[r2SCAN meta-GGA] Tb3Ru2Ge3 [Cmcm]: reflectance (450 nm) = 43 %, reflectance (550 nm) = 43 %, reflectance (633 nm) = 44 %, reflectance (650 nm) = 45 %
[r2SCAN meta-GGA] CaSc2TiO6 [R3], (11-20) surface, ending in O over O and O, from the bulk band edges: surface electron affinity = 2.93 eV
[r²SCAN+rVV10] Ba4AgAuI2 [P2/m]: mean Bader basin volume (Ba) = 32.2 Å³, mean Bader basin volume (Ag) = 46.6 Å³, mean Bader basin volume (Au) = 47.0 Å³, mean Bader basin volume (I) = 54.4 Å³
[r²SCAN+rVV10] KScIn2Cl6 [R-3]: shear modulus = 7.1 GPa, Young's modulus = 18.5 GPa, Poisson ratio = 0.31, density = 3.00 g/cm³, hydrostatic bulk modulus = 15.7 GPa, universal anisotropy index = 0.65
[PET-OMAD-S (machine-learned potential)] A15 V3Pd [Pm-3n]: volume = 13.4 Å³ per atom [measured: volume 14.07 Å³/atom (diffraction)]
[r2SCAN meta-GGA] Tl2UOs3O12 [R-3m]: magnetisation = 0.034 T, spin polarisation at Fermi level = 8 %
[HSE06 hybrid DFT] 4H-SiC [P63mc], vacancy of Si next to a vacancy of Si (remark: v_Si–v_Si(0) can rearrange into a lower defect; v_Si can rearrange into a lower defect): binding energy (positive if they attract) (v_Si(0) + v_Si(0) → v_Si–v_Si(0)) = 0.51 eV
[r²SCAN+rVV10] magnesium indium telluride (MgIn2Te4) [I-42m]: distance to the next valence band = 0.00 eV
[r²SCAN+rVV10] ordered Cs0.5Rb1.5NpTe3 [C2/m]: net magnetic moment = 0.00 μB per atom
[r²SCAN+rVV10] CuAs2Se [P3m1]: layer strain when freed = 0.0 %, layer spacing in the crystal = 6.91 Å, shortest contact between layers = 3.22 Å
[HSE06 hybrid DFT] RbGaCr2O8 [C2/m], fluorine dopant on an oxygen site, 4i site at (0.32, 0, 0.88): transition level above valence band (+1/0) = 1.88 eV, transition level below conduction band (+1/0) = 1.88 eV
[r²SCAN+rVV10 with HSE06 band edges] Rb3Pr3P4S16 [P-1], native sulfur interstitial: zero phonon line (electron capture at charge +1) = 2.56 eV, relaxation energy (electron capture at charge +1) = 0.82 eV, emission peak if radiative (electron capture at charge +1) = 1.74 eV, emission width at 300 K (electron capture at charge +1) = 0.50 eV
[DFT (PBEsol)] CaBi2TiO6 [R3], at 6 GPa: calculated smallest direct gap = 2.891 eV
[r²SCAN+U] Ba2Ce(CO3)3F [P21/m]: mean Bader charge (Ba) = 1.70 e, mean Bader charge (Ce) = 2.30 e, mean Bader charge (C) = 2.35 e, mean Bader charge (O) = -1.32 e, mean Bader charge (F) = -0.83 e
[r2SCAN meta-GGA] AcNiZn2 [Cmcm]: interband ε2 (0.5 eV) = 63, interband ε2 (0.75 eV) = 51, interband ε2 (1 eV) = 40, interband ε2 (1.25 eV) = 32, interband ε2 (1.5 eV) = 23, interband ε2 (2 eV) = 20
[r²SCAN with HSE06 band edges] scheelite-type calcium selenate, chlorine dopant on an oxygen site, in equilibrium with the host's decomposition products: formation energy with Fermi level at valence band top (charge 0) = 3.56 eV, formation energy with Fermi level at valence band top (charge -1) = 6.91 eV
[DFT (PBEsol)] Pb6SiO8 [F-43m]: extinction coefficient at 193 nm = 1.480, long-wavelength refractive index (mean over directions) = 2.303, birefringence (extraordinary less ordinary index) = 0.000
[r²SCAN+rVV10 with HSE06 band edges] Na2S(110)/ZrOS(110) junction: valence offset (film less substrate) = 0.121 eV, conduction offset (film less substrate) = 0.225 eV
[HSE06 with spin–orbit coupling] Ba2TiOF6 [Cc], electron transport: Seebeck coefficient at 300 K (doping 1e+18 per cm³) = -758 μV/K, Seebeck coefficient at 300 K (doping 1e+19 per cm³) = -560 μV/K, Seebeck coefficient at 300 K (doping 1e+20 per cm³) = -361 μV/K, Seebeck coefficient at 300 K (doping 1e+21 per cm³) = -160 μV/K
[r²SCAN+rVV10] TeSe2 [R-3m]: electron density of states mass = 0.093 m_e, effective density of conduction states at 300 K = 7.1e+17 per cm³, distance to the next conduction band = 0.79 eV, hole mass = 0.55 m_e, hole density of states mass = 1.2 m_e, effective density of valence states at 300 K = 3.4e+19 per cm³
[DFT (PBEsol)] In2Al2NP3 [Pmm2]: lowest optical phonon at the zone centre (negative if imaginary) = 66.33 cm⁻¹
[r2SCAN meta-GGA] K2PaWO6 [Fm-3m]: unscreened plasma energy of free electrons = 1.84 eV, lowest plasmon = 0.85 eV, width of clear window above plasmon = 0.26 eV, sunlight absorbed by an opaque piece = 81 %, daylight through a 10 nm film = 91 %, mean interband ε2 from 800 to 2500 nm = 2.4
[r2SCAN meta-GGA] L11 NiCu [R-3m]: states at the Fermi level = 0.58 per eV per atom
[r2SCAN meta-GGA] Y2ScAl2 [P4/mbm]: mean Bader charge (Y) = 1.43 e, mean Bader charge (Sc) = 0.96 e, mean Bader charge (Al) = -1.91 e